Computed values

HSE06 predicts that the Sc(Si)-Mg(Si) complex in 4H-carborundum (No. 186) has a transition level above valence band (+1/0) of 0.14 eV, a transition level below conduction band (+1/0) of 3.00 eV, a transition level above valence band (0/-1) of 0.59 eV, a transition level below conduction band (0/-1) of 2.55 eV, a transition level above valence band (-1/-2) of 1.03 eV and a transition level below conduction band (-1/-2) of 2.11 eV.
vdW-DF2 predicts that CuAu-ordered copper indium disulfide has a formation energy of -0.62 eV per atom. Experiment gives CuInS2 (I-42d) a formation enthalpy of -222 kJ/mol (from 902 to 1,110 K, by Knudsen-cell mass spectrometry).
r2SCAN gives Al2AuAgO4 (No. 187) an energy above hull of 11 meV/atom, a cohesive energy of 5.24 eV/atom, a density of 7.93 g/cm³ and a formation energy with spin-orbit coupling of -2.131 eV/atom.
r2SCAN gives FeIr3 (P63/mmc) a states at the Fermi level per eV per atom of its element (Fe 3d) of 0.43 and a states at the Fermi level per eV per atom of its element (Ir 5d) of 0.81.
r2SCAN gives manganotapiolite (manganese(II) tantalate) a density of 8.05 g/cm³, an energy above competing phases of 8 meV/atom and a cohesive energy of 6.91 eV/atom. Measurements on MnTa2O6 (manganotantalite, Pbcn) find a density of 8.003 g/cm³ (given as specific gravity).
r2SCAN gives ZnCo6Sc12 (No. 204) a shear modulus of 32.3 GPa, a Young's modulus of 84.4 GPa, a Poisson ratio of 0.31, a density of 4.46 g/cm³, a hydrostatic bulk modulus of 72.6 GPa and a universal anisotropy index of 0.26.
r2SCAN+rVV10 predicts that ordered Rb2Te0.5S0.5 (No. 123) has a volume of 44.1 Å³ per atom.
r2SCAN predicts that Sc3MnSe6 (No. 148) has an electrons per atom (filled shells, Mn 3d) of 5.3, a band centre from the valence band top (filled shells, Mn 3d) of -3.18 eV, an electrons per atom (filled shells, Sc 3d) of 1.6, an electrons per atom (filled shells, Se 4p) of 4.8 and a band centre from the valence band top (filled shells, Se 4p) of -2.59 eV.
r2SCAN+rVV10 shifted to the HSE06 gap predicts that C6H5CuOS (P212121) has a theoretical onset above band gap of 0.59 eV, an onset of direct absorption at 10 per μm of 3.74 eV, a direct absorption at 589 nm of 0.00 per μm and an efficiency of an ideal solar cell 0.5 μm thick by direct absorption of 6.3 %.
r2SCAN gives Ca4P6O19 (P-1) a formation energy of -2.83 eV per atom.
r2SCAN gives Sc4ZnC2Bi (No. 187) a largest spin moment within a sphere of 0.17 μB.
optB88-vdW gives Ni2SrAs2 (No. 139) (ε_biax = +3% in the (100) plane) a lowest optical phonon at the zone centre (negative if imaginary) of -63.69 cm⁻¹.
r2SCAN predicts that the (10-11) face of ZrGe2O6 (No. 162) has a surface ionization energy of 7.39 eV.
r2SCAN+SOC gives CuAl2O4 (copper(II) aluminate) (No. 227) a net magnetic moment of 0.14 μB per atom.
r2SCAN predicts that AlIn5P4As2 (No. 156) (ε_biax = +2.4% in the (0001) plane) has a lowest optical phonon at the zone centre (negative if imaginary) of 33.81 cm⁻¹.
r2SCAN, against HSE06's band edges predicts that Cu(Ga) in CuAu-ordered In0.5Ga0.5P has a defect's deepest level, from the nearer band edge of 0.83 eV.
PBEsol predicts that KNaNb2O6 (Pm) has a volume of 12.6 Å³ per atom.
r2SCAN with HSE06 band edges gives F(Se) in ordered BeSe0.5S0.5 (No. 122) a unpaired electrons (charge +1) of 0.00, a unpaired electrons (charge 0) of 1 and a unpaired electrons (charge -1) of 0.00.
HSE06 gives UAgBa2O6 (No. 12) a theoretical band gap of 1.77 eV.
r2SCAN+U+rVV10 shifted to the HSE06 gap gives CsWOBr4 (C2) a refractive index at 589 nm (along b) of 2.18, a refractive index at 589 nm (at 43° from c) of 2.33 and a refractive index at 589 nm (at 22° from a) of 2.39.
r2SCAN predicts that BiSO4F (No. 62) has a mean Bader basin volume (Bi) of 16.5 Å³, a mean Bader basin volume (S) of 3.5 Å³, a mean Bader basin volume (O) of 15.8 Å³ and a mean Bader basin volume (F) of 16.2 Å³.
r2SCAN predicts that Zr2RhGe (Pmc21) (remark: metallic, and in good metals electrons carry most of the heat) has a bulk over shear modulus of 2.55, a longitudinal sound speed of 5.31 km/s, a transverse sound speed of 2.69 km/s, a mean sound speed of 3.02 km/s, a Debye temperature of 338 K and a minimum lattice thermal conductivity of 0.84 W/(m K).
PBEsol gives AlScAgLiSe4 (No. 39) an energy relative to the I-4 order of 48.82 meV/atom.
HSE06 gives ReBa2KO6 (No. 225) a theoretical band gap of 3.17 eV.